## cubic perovskite CsCaF3
r2SCAN results
mass density: 4.14 g/cm³
formation energy with respect to competing phases: -22 meV per atom
cohesive energy per atom: 4.82 eV atom⁻¹

## In5Sn3Ta4S8 in P3m1
r2SCAN+rVV10 results
energy width of the hyperbolic regime: 0.24 eV
C*: 10
color coordinate L*: 81
a*: 4
CIE b*: 9
solar-weighted absorptance of a planar surface: 35 %

## Li3CuS2 in P-4m2
HSE06 results
calculated Eg (direct): 3.38 eV
mass density: 2.78 g/cm³
formation energy with respect to competing phases: 7 meV per atom

## PO2 in Cc
HSE06 results
clamped-ion dielectric permittivity ε(∞): 2.47
frequency of the lowest Γ-point optical mode: 67 cm-1
highest Γ-point phonon frequency including LO–TO splitting: 1358 cm-1

## Fe2SiO4 spinel
r2SCAN+U results
calculated Eg (direct): 2.70 eV

## ZnCd3Te4 in P-43m
PBEsol results
average volume per atom: 33 A^3/atom

## Hf2Ti3SiAs2 in Cmcm
r2SCAN results
remark: the magnetic order is undecided
site magnetic moment (max.): 0.24 Bohr magnetons
μ0M: 0.03 T
spin polarization ratio at the Fermi energy (absolute value): 0.0 %
E(lowest non-FM order) − E(FM): 0.0 meV per magnetic atom

## ordered In0.25Al0.75N(010) surface in Cm, 4.8 Å slab
PBEsol results
avg. NN distance rNN: 1.864 Å
distance between the top and bottom atomic planes of the slab: 3.499 Å
smallest interatomic separation: 1.798 Å

## NaSrTiRuO6 in P-1
r2SCAN+U results
calculated Eg (direct): 0.91 eV

## CaNb2O6 in Pmc21
r2SCAN results
mass density: 4.58 g/cm³
formation energy with respect to competing phases: 37 meV per atom
cohesive energy per atom: 6.65 eV atom⁻¹
measured: CaNb2O6 (Pbcn): density 4.72 g/cm³

## Ge3C in P-4m2
revPBE results
softest optical mode frequency at q = 0 (negative if unstable): 101.6 cm-1

## KMgH3 in Pm-3m, -2.25% strain along the [111] axis, no transverse cell relaxation
PBE results
conduction-band effective mass: 0.36 m_0

## Y3C in C2/m, wavelength: 633, thickness: 10
r2SCAN+rVV10, for the best-conducting or the mean polarisation results
lowest plasmon energy for the electric field along the most conductive direction or averaged over directions: 12.57 eV

## B2 LuIr in Pm-3m
r2SCAN results
avg. imaginary dielectric constant from band-to-band transitions (800–2500 nm): 57.2
volume-normalized absorption cross-section of a small spherical particle in water, averaged over λ = 700–1350 nm: 3.7 μm² per μm³
volume-normalized absorption cross-section of a small spherical particle in water, averaged over λ = 400–700 nm: 28.6 μm² per μm³

## TiCrGe in P-62m, nonmagnetic calculation
r2SCAN results
mass density: 6.75 g/cm³
cohesive energy per atom: 4.31 eV atom⁻¹
electronic DOS g(EF): 1.30 per eV per atom

## CsKH2F4 in I422
LDA results
remark: doubtful: it includes the strain energy of another functional's geometry
formation energy referenced to the I4/mcm phases of KHF2 and CsHF2: 32.63 meV per atom

## ZrWTi2Ge4 in I-4m2
PET-MAD-S 1.6 (machine-learned potential) results
average volume per atom: 18 A^3/atom

## SmAuBi2 in P4/nmm
PBEsol with Hubbard-I f levels results
calculated energy gap within Hubbard-I (either gapless or with a 4f level as a gap edge): 0.0 eV

## NaMgSeCl in Pmc21
r2SCAN results
maximum electromechanical coupling coefficient k_t²: 8.4 %
d33,max: 23.4 pC/N
piezoelectric coefficient e33 along the direction of its maximum: 0.44 C m⁻²
maximum e31,f: 0.46 C m⁻²
largest g33 over all crystal orientations: 368.0 mV m/N
(e31,f²/ε)_max: 4.1 GPa

## zinc-blende BeSe in F-43m, +2.4% uniaxial strain along [110], other dimensions held
PBE results
energy difference ΔE with respect to the unstrained lattice: 4.663 meV per atom
stress along the uniaxial loading direction (positive for tension): 3.448 GPa

## ZrTiAs2Br2 in P2/m, 2D sheet, 2-layer-thick film
PBE+D3(BJ) results
cleaving energy: 0.5 J/m^2

## Cs6TlPb8 in R-3
r2SCAN+rVV10 results
maximum-to-median ratio of the three principal plasma frequencies: 12.5

## LaYSn6 in Fm-3m
r2SCAN results
remark: doubtful: it includes the strain energy of another functional's geometry
E_form: -0.5 eV atom⁻¹

## BaH2S2 in Cmc21
r2SCAN+rVV10 results
total magnetic moment per atom: 0.0 μ_B/atom

## Ca2ScP2I in P-3m1
r2SCAN results
total magnetic moment per atom: 0.0 μ_B/atom

## ErNiBi2 in P4/nmm
r2SCAN results
remark: 4f moments left out
total magnetic moment per atom: 0.0 μ_B/atom

## ZnSnN2 in Pm
r2SCAN results
total magnetic moment per atom: 0.0 μ_B/atom

## LiBa4O3 in R-3m
r2SCAN results
mass density: 4.65 g/cm³
formation energy with respect to competing phases: 117 meV per atom
cohesive energy per atom: 4.27 eV atom⁻¹
electronic DOS g(EF): 0.37 per eV per atom

## SnPbSi2Ge4 in P3m1, 2 + 2 superlattice
PBE results
remark: doubtful: it includes the strain energy of another functional's geometry
E_form: 0.2 eV atom⁻¹

## MoO2(OH) in Cmc21
rev-vdW-DF2 results
mass density: 4.57 g/cm³
formation energy with respect to competing phases: 128 meV per atom

## Fe3CoN in Pm-3m
r2SCAN results
site magnetic moment (max.): 2.54 Bohr magnetons
μ0M: 2.16 T
spin polarization ratio at the Fermi energy (absolute value): 83 %
E(lowest non-FM order) − E(FM): 94 meV per magnetic atom

## zinc-blende ZnSe in F-43m, -1% biaxial strain in the (111) plane
PBEsol results
average volume per atom: 22 A^3/atom
measured: unstrained ZnSe (F-43m): volume 22.55 Å³/atom (diffraction)